{"compound": "Y2C", "space_group": "R-3m", "system": "+3% uniaxial strain along [0001]", "method": "PBEsol", "lowest optical phonon at the zone centre (negative if imaginary) [cm⁻¹]": 134.4, "resistivity from phonons at 300 K (in the basal plane) [μΩ cm]": 32.44, "resistivity from phonons at 300 K (along c) [μΩ cm]": 107.0, "electron-phonon coupling constant λ": 0.289, "electrons' mean free path at 300 K [nm]": 5.033, "lab value": "unstrained Y2C (R-3m): resistivity = 217 μΩ cm (polycrystal, 300 K)"}
{"compound": "BaGeIn", "space_group": "P3m1, trigonal", "method": "anisotropic Eliashberg theory in PBEsol", "superconducting temperature by anisotropic Eliashberg theory [K]": 2.2}
{"compound": "Cr3S5Tl", "space_group": "C2/m, monoclinic", "method": "r²SCAN", "density [g/cm³]": 4.99, "energy above competing phases [meV/atom]": -13, "cohesive energy [eV/atom]": 4.02}
{"compound": "MoTa", "space_group": "P4/nmm, tetragonal", "method": "PET-OMAD-S (machine-learned potential)", "remark": "without LO-TO splitting", "top optical phonon [cm-1]": 253}
{"compound": "NaHCl2", "space_group": "C2/m", "method": "r2SCAN+rVV10", "change of the mean refractive index with pressure [10⁻³ per GPa]": 47.83, "largest Brillouin figure n⁷p²/ρv [10⁻⁹ m² s/kg]": 1164.6}
{"compound": "hR3-CaSi2", "system": "-1.2% strain applied along the [1-100] axis", "method": "PET-OMat-S (machine-learned potential)", "volume [Å³/atom]": 22.5, "lab value": "unstrained CaSi2 (P-3m1): volume = 22.25 Å³/atom (diffraction)"}
{"compound": "Ba2O6SrU", "space_group": "R-3, rhombohedral", "method": "HSE06", "computed band gap [eV]": 4.22}
{"compound": "Ba2Br6Hg", "space_group": "R-3, rhombohedral", "method": "r²SCAN", "energy of formation [eV/atom]": -1.80}
{"compound": "zinc-blende AlAs", "system": "+3% [110] uniaxial strain, lateral dimensions fixed", "method": "SevenNet-l3i5 (machine-learned potential)", "energy relative to the unstrained cell [meV/atom]": 7.179, "uniaxial stress, positive in tension [GPa]": 3.202}
{"compound": "Sn2SiO6", "space_group": "P42/mnm", "method": "PBE", "energy of formation [eV/atom]": -1.87}
{"compound": "AuF8Ir", "space_group": "P-42_1m, tetragonal", "method": "PBE", "volume [Å³/atom]": 20.4}
{"compound": "O2V", "space_group": "Pca2_1, orthorhombic", "method": "r2SCAN+U fit to orders, Monte Carlo", "Curie temperature by the fit to orders [K]": 248}
{"compound": "B10Tb3W2", "space_group": "P6/mmm, hexagonal", "method": "PBE", "volume [Å³/atom]": 10.5}
{"compound": "Pb3RhSr", "space_group": "I4mm, tetragonal", "method": "r2SCAN with spin-orbit coupling", "mean spin splitting at the Fermi level in r2SCAN [meV]": 142}
{"compound": "CuFe2O4", "space_group": "Cm, monoclinic", "method": "r²SCAN", "magnetisation [T]": 0.48, "lead of parallel spins over the best other order [meV per magnetic atom]": -187.6, "lab value": "CuFe2O4 (I41/amd): saturation magnetisation = 0.17 T (298 K, slow-cooled)"}
{"compound": "BPbTi3", "space_group": "Pm-3m, cubic", "system": "using the Sc3BPb cell parameters", "method": "LDA (VWN)", "density of states within about 0.2 eV of the Fermi level [states/eV per atom]": 1.073, "largest spin moment on one atom [μB]": 0.000}
{"compound": "BLiO4Ti", "space_group": "I-4, tetragonal", "method": "r²SCAN", "net moment [μB/atom]": 0.00}
{"compound": "SSeTa", "space_group": "P6_3mc, hexagonal", "system": "wavelength: 633, thickness: 200", "method": "PBEsol", "ratio of the second-greatest to the greatest of the three principal plasma energies": 1, "reflectance at 633 nm [%]": 30, "plasmonic quality −ε1/ε2 at 633 nm": 0.00, "lightness L*": 55, "redness a*": 11, "yellowness b*": -9}
{"compound": "MgNi2Se4", "space_group": "C2/m, monoclinic", "method": "r2SCAN+rVV10", "density [g/cm³]": 5.65, "cohesive energy [eV/atom]": 3.76, "states at Fermi level [per eV per atom]": 0.443}
{"compound": "KSrCo2O4", "space_group": "I-4", "method": "r2SCAN+U", "largest atomic moment [μB]": 2.78, "magnetisation [T]": 0.10, "lead of parallel spins over the best other order [meV per magnetic atom]": -66}
{"compound": "CaHg3", "space_group": "Pm-3m, cubic", "method": "PBEsol, Reuss's bound at 300 K", "Reuss bulk modulus at 300 K by PBEsol [GPa]": 40}
{"compound": "GeSiO4", "space_group": "P2", "system": "on the lattice of SnSiO4", "method": "LDA", "computed band gap [eV]": 3.72}
{"compound": "rock-salt LaP", "system": "+1.5% strain applied along the [001] axis", "method": "r²SCAN", "volume [Å³/atom]": 28.3, "lab value": "unstrained LaP (Fm-3m): volume = 27.34 Å³/atom (diffraction)"}
{"compound": "Ir3W2Zn", "space_group": "P-6m2, hexagonal", "method": "r²SCAN", "energy of formation [eV/atom]": -0.22}